Formula & Space group & Case & Functional & Remark & Result & measured \\
\hline
chromia (Cr$_2$O$_3$) & No. 61 & - & r2SCAN+U & - & calculated E$_g$ (direct) 2.96 eV & Cr2O3 (corundum, R-3c): smallest direct gap = 3.2 eV (film, 300 K, UV-Vis-IR absorption) \\
(H$_3$O)$_2$H$_2$P$_2$O$_6$ & No. 56 & - & HSE & - & calculated E$_g$ (direct) 7.69 eV; bandgap calculated with spin–orbit coupling (SOC) 7.45 eV & - \\
PuClF & No. 187 & - & HSE & - & calculated E$_g$ (direct) 1.05 eV & - \\
C$_{16}$H$_{12}$CdN$_6$S$_4$ & No. 14 & - & HSE & - & calculated E$_g$ (direct) 2.10 eV; bandgap calculated with spin–orbit coupling (SOC) 2.10 eV & - \\
RbY(SO$_4$)$_2$ & No. 147 & - & HSE & - & calculated E$_g$ (direct) 7.63 eV; bandgap calculated with spin–orbit coupling (SOC) 7.62 eV & - \\
CdBr & No. 194 & - & HSE06+D3 & - & calculated E$_g$ (direct) 2.89 eV; crystallographic density D$_x$ 5.35 g/cm^3; ΔE vs. competing phases 101 meV per atom & - \\
Ba$_2$HfTe$_4$ & No. 11 & - & HSE & - & calculated E$_g$ (direct) 2.09 eV; bandgap calculated with spin–orbit coupling (SOC) 2.01 eV; calculated direct gap E$_g$,dir with spin-orbit coupling included 2.01 eV & - \\
NaCaAlF$_6$ & No. 150 & - & HSE & - & calculated E$_g$ (direct) 9.60 eV; bandgap calculated with spin–orbit coupling (SOC) 9.58 eV & - \\
KEr$_2$Cu$_3$Se$_5$ & No. 63 & - & HSE & 4f levels left out & calculated E$_g$ (direct) 2.15 eV & - \\
K$_2$TbTmTe$_4$ & No. 10 & - & HSE & 4f levels left out & calculated E$_g$ (direct) 1.92 eV; bandgap calculated with spin–orbit coupling (SOC) 1.60 eV; calculated direct gap E$_g$,dir with spin-orbit coupling included 1.61 eV & - \\
EuSnS$_2$ & No. 14 & - & HSE & - & calculated E$_g$ (direct) 1.55 eV & - \\
Cu2HfTeS2 & C2/m & - & r²SCAN & - & calculated E$_g$ (direct) 0.72 eV; bandgap calculated with spin–orbit coupling (SOC) 0.44 eV & - \\
Bi2ZnFeO6 & P4mm & - & HSE & - & calculated E$_g$ (direct) 0.18 eV & - \\
BaPdRhO6 & P312 & - & HSE & - & calculated E$_g$ (direct) 1.20 eV & - \\
K$_2$TeI$_4$Cl$_2$ & No. 12 & - & HSE & - & calculated E$_g$ (direct) 2.38 eV; bandgap calculated with spin–orbit coupling (SOC) 1.89 eV; calculated direct gap E$_g$,dir with spin-orbit coupling included 2.11 eV & - \\
RaCm$_2$F$_8$ & No. 12 & - & HSE & - & calculated E$_g$ (direct) 7.03 eV; bandgap calculated with spin–orbit coupling (SOC) 6.10 eV & - \\
DyNiSb & No. 216 & geometry optimized with r2SCAN & DD-RSH-CAM & 4f levels left out & calculated E$_g$ (direct) 1.35 eV & - \\
β-cobalt tetraborate & - & - & HSE & - & calculated E$_g$ (direct) 5.14 eV & - \\
tin disulfide (SnS$_2$) & No. 227 & - & HSE & - & calculated E$_g$ (direct) 2.20 eV & SnS2 (CdI2 type (C6), P-3m1): smallest direct gap = 2.88 eV (direct transition, optical absorption) \\
C$_{34}$H$_{30}$O$_8$ & No. 2 & - & HSE & - & calculated E$_g$ (direct) 2.90 eV; bandgap calculated with spin–orbit coupling (SOC) 2.90 eV & - \\
NaRaRhF$_6$ & No. 149 & - & HSE & - & calculated E$_g$ (direct) 4.68 eV; bandgap calculated with spin–orbit coupling (SOC) 4.51 eV; calculated direct gap E$_g$,dir with spin-orbit coupling included 4.54 eV & - \\
Ba$_4$Zr$_3$S$_{10}$ & No. 139 & - & HSE & - & calculated E$_g$ (direct) 1.56 eV; bandgap calculated with spin–orbit coupling (SOC) 1.19 eV & - \\
LiAcVN$_3$ & No. 63 & - & HSE & - & calculated E$_g$ (direct) 1.75 eV; bandgap calculated with spin–orbit coupling (SOC) 1.43 eV; calculated direct gap E$_g$,dir with spin-orbit coupling included 1.75 eV & - \\
palladium tetrafluoride (PdF$_4$) & No. 43 & - & HSE & - & calculated E$_g$ (direct) 2.98 eV & - \\